Computed values

Compound; Symmetry; System; Functional; Remark; Result; experiment
PtSnS4; C2/m; at 600 K; r2SCAN+rVV10; -; "frequency below which heat is carried in 100 nm grains (50%) 81 cm-1; frequency below which heat is carried in 100 nm grains (90%) 137 cm-1"; -
Ga2Mg; I4/mmm; -; DFT-PBEsol; -; volume 18.2 Å³/atom; Ga2Mg (P63/mmc): volume = 19.01 Å³/atom (diffraction)
lanthanum aluminate; Imma; -; DFT (r2SCAN); -; "electrons per atom (filled shells, La 5d) 1.1; band centre from the valence band top (filled shells, La 5d) -2.57 eV; electrons per atom (filled shells, La 4f) 0.2; band centre from the valence band top (filled shells, La 4f) -1.61 eV; electrons per atom (filled shells, Al 3p) 0.6; band centre from the valence band top (filled shells, Al 3p) -3.89 eV"; -
GdMgRbSe3; Cmcm; -; r2SCAN+rVV10; -; band centre from the valence band top (filled shells, Se 4p) -1.47 eV; -
arsenic monosulfide; C2/c; at a pressure of 3 GPa; rev-vdW-DF2; -; mean electron mass 0.48 m_e; -
Na3OS3V; Pnma; -; DFT (r2SCAN); -; "electronic permittivity 3.83; ionic permittivity 4.26; refractive index 1.96; birefringence 0.249; reflectance below the gap 0.105; electronic polarisability 19.5 Å³ per formula unit"; -
As4Sn3; P-43m; at a pressure of 3 GPa; MACE-MPA-0+D3(BJ) (machine-learned potential); -; volume 26.1 Å³/atom; -
Tl3RbS2; P-4m2; at 0.5 GPa; DFT (LDA); -; lowest optical phonon at the zone centre (negative if imaginary) -62.66 cm⁻¹; -
molybdenite (molybdenum disulfide); P6_3/mmc; -; DFT (r2SCAN); -; "Frohlich coupling (hole) 0.0094; Frohlich coupling (electron) 0.0088"; -
B6Ba2MgO12; R-3; N substitutional on O, 18f site at (0.05, 0.22, 0.41); r2SCAN with HSE06 band edges; -; emission width at 300 K (electron capture at charge 0) 0.95 eV; -
scheelite-type lanthanum arsenate; -; As vacancy, in the growth environment that most promotes this defect; r2SCAN with HSE06 band edges; further charges may be stable; "formation energy with Fermi level at valence band top (charge +3) 0.33 eV; formation energy with Fermi level at valence band top (charge +2) 1.24 eV; formation energy with Fermi level at valence band top (charge +1) 3.41 eV; formation energy with Fermi level at valence band top (charge 0) 6.03 eV; formation energy with Fermi level at valence band top (charge -1) 9.02 eV; formation energy with Fermi level at valence band top (charge -2) 11.95 eV"; -
CaPd5Au2; I4/mmm; -; DFT (r2SCAN); -; "elastic constant (C11) 206 GPa; elastic constant (C12) 84.6 GPa; elastic constant (C13) 130 GPa; elastic constant (C33) 172 GPa; elastic constant (C44) 69.6 GPa; elastic constant (C66) 32.7 GPa"; -
Ta3W; P4/mmm; -; DFT (r2SCAN); -; computed band gap 0.00 eV; -
Ru2CoNi2Al3; R3m; +2% uniaxial strain along [1-100]; DFT (r2SCAN); -; net moment 0.36 μB/atom; -
BLaPtRh3; P6/mmm; -; DFT (r2SCAN); -; energy of formation -0.71 eV/atom; -
Sr5Ge3; I4/mcm; -; HSE06 + SOC; -; "undoped conductivity over relaxation time (a, 300 K) 13 ×10¹⁸ per Ω m s; undoped conductivity over relaxation time (a, 600 K) 16 ×10¹⁸ per Ω m s; undoped conductivity over relaxation time (a, 900 K) 22 ×10¹⁸ per Ω m s; undoped conductivity over relaxation time (c, 300 K) 8.4 ×10¹⁸ per Ω m s; undoped conductivity over relaxation time (c, 600 K) 9.9 ×10¹⁸ per Ω m s; undoped conductivity over relaxation time (c, 900 K) 12 ×10¹⁸ per Ω m s"; -
Ge2NbPd3; P6_3/mmc; at the lattice parameters of NbNi3Ge2; DFT-PBEsol; -; "reflectance at 589 nm 54.87 %; refractive index at 589 nm 2.916; extinction coefficient at 589 nm 3.242; refractive index at 193 nm 1.758; extinction coefficient at 193 nm 2.067"; -
TiNbVAl; F-43m; -; DFT (r2SCAN); -; "mean Bader basin volume (Ti) 11.9 Å³; mean Bader basin volume (Nb) 20.8 Å³; mean Bader basin volume (V) 14.6 Å³; mean Bader basin volume (Al) 17.6 Å³"; -
PtSe3TeTi; P3m1; at the lattice parameters of HfPtSe3Te; HSE06+D3(BJ); -; lowest optical phonon at the zone centre (negative if imaginary) 29.90 cm⁻¹; -
pseudowollastonite-type SrGeO3; C2/c; -; r2SCANh, of the electrons alone, at long wavelengths; -; "birefringence 0.069; refractive index 1.671"; -
Ba2YbCmO6; Fm-3m; -; hybrid DFT (HSE06); -; computed band gap 0.75 eV; -
GeSb2Te4; R3m; -; DFT (r2SCAN); -; "electron-phonon coupling λ with 0.05 electrons per atom in r2SCAN 1.17; logarithmic mean energy of the phonons that couple with 0.05 electrons per atom in r2SCAN 7.3 meV; superconducting temperature by anisotropic theory with 0.05 electrons per atom in r2SCAN 8.2 K; superconducting temperature with 0.05 electrons per atom in r2SCAN 8.1 K"; -
indium(III) selenide; Cc; In on the Se site, Wyckoff site 4a, x = 0.12, y = 0.42, z = 0.35; hybrid DFT (HSE06); further charges may be stable; "transition level above valence band (+3/+2) 0.12 eV; transition level below conduction band (+3/+2) 1.36 eV; transition level above valence band (+2/+1) 0.19 eV; transition level below conduction band (+2/+1) 1.30 eV"; -
Cd3Pb2Se5; Imm2; -; hybrid DFT (HSE06); -; energy of formation -0.59 eV/atom; -